First-principles data

Rh<sub>5</sub>FeSc<sub>2</sub>B<sub>2</sub> [#127] by r²SCAN -> average volume per atom 13 A^3/atom [observed: volume 13.13 Å³/atom (diffraction)]